{"formula": "Pb2KF5", "sg": "I4/mmm", "xc": "rev-vdW-DF2", "cell volume per atom [Å³/atom]": 18.0}
{"formula": "Pb2Cs2STe2", "sg": "C2/m", "xc": "HSE06", "cell volume per atom [Å³/atom]": 45.3}
{"formula": "lithium peroxide (LiO)", "sg": "P-6m2", "xc": "CAM-B3LYP", "cell volume per atom [Å³/atom]": 8.1, "experiment": "LiO (P63/mmc): volume 8.47 Å³/atom (diffraction)"}
{"formula": "CsCl-type iron monoaluminide", "xc": "r2SCAN", "cell volume per atom [Å³/atom]": 11.6, "experiment": "volume 12.32 Å³/atom (diffraction)"}
{"formula": "AlCr6Si2B6", "sg": "Cmmm", "xc": "r2SCAN", "cell volume per atom [Å³/atom]": 8.9}
{"formula": "Sc6As4TeS", "sg": "C2/m", "case": "+2% [001] uniaxial strain", "xc": "PET-MAD-S 1.6 (machine-learned potential)", "cell volume per atom [Å³/atom]": 21.0}
{"formula": "PdPtF6", "sg": "R-3", "xc": "PBEsol", "cell volume per atom [Å³/atom]": 13.4, "experiment": "volume 13.11 Å³/atom (diffraction)"}
{"formula": "Am4OBr6", "sg": "P6_3mc", "xc": "r2SCAN+rVV10", "cell volume per atom [Å³/atom]": 27.6}
{"formula": "Al2InScN4", "sg": "Cmmm", "xc": "MACE-MPA-0 (machine-learned potential)", "cell volume per atom [Å³/atom]": 10.6}
{"formula": "IrAuS2", "sg": "R-3m", "case": "-1% [0001] uniaxial strain", "xc": "r2SCAN-L", "cell volume per atom [Å³/atom]": 19.6}
{"formula": "cubic perovskite cesium magnesium chloride", "xc": "SCAN", "cell volume per atom [Å³/atom]": 26.0}
{"formula": "Mg3BaO4", "sg": "P4/nmm", "xc": "r2SCAN", "cell volume per atom [Å³/atom]": 12.6}
{"formula": "Sr2Au12Zn5", "sg": "R-3m", "xc": "r2SCAN", "cell volume per atom [Å³/atom]": 18.9}
{"formula": "InGa2MoO6", "sg": "C2/c", "xc": "r2SCAN+U", "cell volume per atom [Å³/atom]": 12.1}
{"formula": "Si5Ge", "sg": "I-4m2", "xc": "PBEsol", "cell volume per atom [Å³/atom]": 20.4}
{"formula": "MgPNS2", "sg": "I-4", "xc": "r2SCAN+rVV10", "cell volume per atom [Å³/atom]": 19.2}
{"formula": "HgPdSc4", "sg": "P4/mmm", "xc": "SevenNet-l3i5 (machine-learned potential)", "cell volume per atom [Å³/atom]": 21.3}
{"formula": "K5PtCuO2", "sg": "P4/mmm", "xc": "MACE-MPA-0 (machine-learned potential)", "cell volume per atom [Å³/atom]": 30.3}
{"formula": "SnCa2S4", "sg": "Cmmm", "xc": "r2SCAN+rVV10", "cell volume per atom [Å³/atom]": 24.9}
{"formula": "CoFe2", "sg": "I4/mmm", "case": "at a pressure of 16 GPa", "xc": "HSE06", "cell volume per atom [Å³/atom]": 11.0}
{"formula": "Ru2Mg5La", "sg": "P4_2/ncm", "xc": "r2SCAN", "cell volume per atom [Å³/atom]": 21.1}
{"formula": "Al3InP2As2", "sg": "R3m", "case": "(0001) plane strained biaxially by +1%", "xc": "r2SCAN", "cell volume per atom [Å³/atom]": 23.3}
{"formula": "BiCaO2Cl", "sg": "Cmcm", "xc": "LDA", "cell volume per atom [Å³/atom]": 17.4}
{"formula": "MoCu2Al", "sg": "Cmmm", "xc": "PBEsol", "cell volume per atom [Å³/atom]": 12.9}
{"formula": "GaTiO3", "sg": "P21/m", "xc": "r2SCAN+U", "cell volume per atom [Å³/atom]": 15.2}
{"formula": "BaCuS2", "sg": "P4/nmm", "xc": "r2SCAN", "cell volume per atom [Å³/atom]": 22.7}
{"formula": "TaLaBa2O6", "sg": "R-3", "case": "(11-20) plane strained biaxially by -1.5%", "xc": "HSE06", "cell volume per atom [Å³/atom]": 15.8}
{"formula": "Ir3Rh12Fe", "sg": "P4/mmm", "xc": "r2SCAN", "cell volume per atom [Å³/atom]": 13.7}
{"formula": "In2Ba3O6", "sg": "I4/mmm", "xc": "r2SCAN", "cell volume per atom [Å³/atom]": 17.4, "experiment": "volume 17.29 Å³/atom (diffraction)"}
{"formula": "MnTi2Sb3", "sg": "P6_3/mmc", "xc": "r2SCAN", "cell volume per atom [Å³/atom]": 21.9}
{"formula": "Hf3AgCa3F20", "sg": "P6_3/m", "xc": "r2SCAN", "cell volume per atom [Å³/atom]": 15.2}
{"formula": "MoTaW4", "sg": "Cmmm", "xc": "EAM (force field)", "cell volume per atom [Å³/atom]": 16.1}